monoclinic lithium tetrachlorogallate (LiGaCl₄) (P2₁/c, No. 14), mobile electrons / r²SCAN with spin–orbit coupling / highest power factor over relaxation time (300 K) 3.4 ×10¹⁰ W/(m K² s) / highest power factor over relaxation time (600 K) 8.1 ×10¹⁰ W/(m K² s) / highest power factor over relaxation time (900 K) 13 ×10¹⁰ W/(m K² s)
monoclinic Ag₃Cu₈ (C2/m, No. 12) / SevenNet-0 (machine-learned potential) / lowest optical phonon at the zone centre (negative if imaginary) 57.89 cm⁻¹
hexagonal SnRh₂Mg₄Si (P-6m2, No. 187) / DFT (r2SCAN) / field gradient Vzz (Sn) 28.8 ×10²¹ V/m² / field gradient's asymmetry (Sn) 0.00 / field gradient Vzz (Si) 5.88 ×10²¹ V/m² / field gradient's asymmetry (Si) 0.00
Ag5(AsO4)Se (P4/nmm) / DFT (r2SCAN) / bulk over shear modulus 3.22 / longitudinal sound speed 3.62 km/s / transverse sound speed 1.69 km/s / mean sound speed 1.91 km/s / Debye temperature 224 K / minimum lattice thermal conductivity 0.61 W/(m K)
tetragonal iron phosphate (FePO₄) (I-4, No. 82) / r²SCANh / largest atomic moment 3.85 μB / magnetisation 0.00 T / lead of parallel spins over the best other order -15 meV per magnetic atom; vs experiment: FePO4 (Pnma): ordered moment = 4.15 μB (for Fe, at 2 K, by neutron diffraction, on a powder)
double perovskite TaFeCa₂O₆ / hybrid DFT (HSE06) / sizes of the largest moments within atomic spheres (Fe) 4.07 μB
monoclinic NiHf₄B (P2₁/m, No. 11) / DFT (r2SCAN) / net moment 0.00 μB/atom
trigonal Bi₂Ge₂Se₅ (P-3m1, No. 164) / r²SCAN+rVV10 / energy of formation -0.31 eV/atom
monoclinic Ga₂Au₂Te₃Se (C2, No. 5) / hybrid DFT (HSE06) / computed band gap 0.21 eV
Sr2CuAu3Sb4 (P-4m2) / r²SCAN+rVV10 / permittivity at 633 nm (ε1) 10 / permittivity at 633 nm (ε2) 17
tetragonal TiCu₄Te₄ (I-42m, No. 121), (001) slab, Cu termination above 2 Te, from the bulk band edges / DFT (r2SCAN) / surface electron affinity 3.22 eV
orthorhombic IrZrMg (Pnma, No. 62) / DFT (r2SCAN) / quadrupole coupling size (Zr) 9.53 MHz / highest NQR line (Zr) 2.82 MHz
YCuP2 (Fmm2) / DFT (r2SCAN) / resistivity times mean free path along worst axis 192 ×10⁻¹⁶ Ω m²
CaHfO3 (Cmcm) / DFT (r2SCAN) / energy above hull 32 meV/atom / cohesive energy 7.02 eV/atom / density 6.88 g/cm³ / formation energy with spin-orbit coupling -3.620 eV/atom; vs experiment: CaHfO3 (Pnma): formation enthalpy = -433 kcal/mol (298 K)
I-42d CuInTe2(001) on P-4m2 InGaSb2(001) [zincblende (100)], fit 3 / hybrid DFT (HSE06) (remark: not checked against measurements) / valence offset (film less substrate) -0.05 eV / conduction offset (film less substrate) 0.67 eV
monoclinic MnGeSe₄ (C2/m, No. 12) / DFT (r2SCAN) (remark: doubtful: it includes the strain energy of another functional's geometry) / energy of formation -0.42 eV/atom
β-Ni₅LaH₇ / DFT (r2SCAN) / electrons per atom (filled shells, La 5d) 2.2 / band centre from the Fermi level (filled shells, La 5d) -3.81 eV / electrons per atom (filled shells, La 4f) 0.2 / band centre from the Fermi level (filled shells, La 4f) -2.35 eV / electrons per atom (filled shells, Ni 3d) 8.9 / band centre from the Fermi level (filled shells, Ni 3d) -1.98 eV
GaSn4Sb5 (R3m) / r²SCAN+rVV10 / energy above hull 125 meV/atom / cohesive energy 3.02 eV/atom / density 5.10 g/cm³ / formation energy with spin-orbit coupling 0.075 eV/atom
orthorhombic Al₃Au₂CuTi₂Hf (Amm2, No. 38) / DFT (PBEsol) / density of states within about 0.2 eV of the Fermi level 0.662 states/eV per atom / shear modulus (Hill average) 63.79 GPa / Young's modulus (Hill average) 166.6 GPa / Poisson's ratio (Hill average) 0.306 / longitudinal speed of sound in a polycrystal 4.989 km/s / transverse speed of sound in a polycrystal 2.639 km/s
triclinic C₁₈H₃₀Cl₂O₂P₂PtS₂ (P-1, No. 2) / r²SCAN+rVV10 / computed least direct gap with spin-orbit coupling 3.11 eV
rhombohedral Ga₄C₃ (R-3m, No. 166), using the Al₄C₃ cell parameters / MACE-MPA-0 (machine-learned potential) / lowest optical phonon at the zone centre (negative if imaginary) 90.29 cm⁻¹
orthorhombic Pt₂W (Immm, No. 71), under biaxial strain of +1% in the (001) plane / PET-OMAD-S (machine-learned potential) / volume 15.2 Å³/atom
triclinic Al₇In₅Be₆Si₆N₂₄ (P1, No. 1) / DFT (r2SCAN) / computed band gap 3.70 eV
C9H13AgBr2N4S (P-1) / r²SCAN+rVV10 / mean Bader basin volume (Ag) 22.0 Å³ / mean Bader basin volume (C) 9.6 Å³ / mean Bader basin volume (N) 11.0 Å³ / mean Bader basin volume (H) 6.1 Å³ / mean Bader basin volume (S) 29.0 Å³ / mean Bader basin volume (Br) 39.1 Å³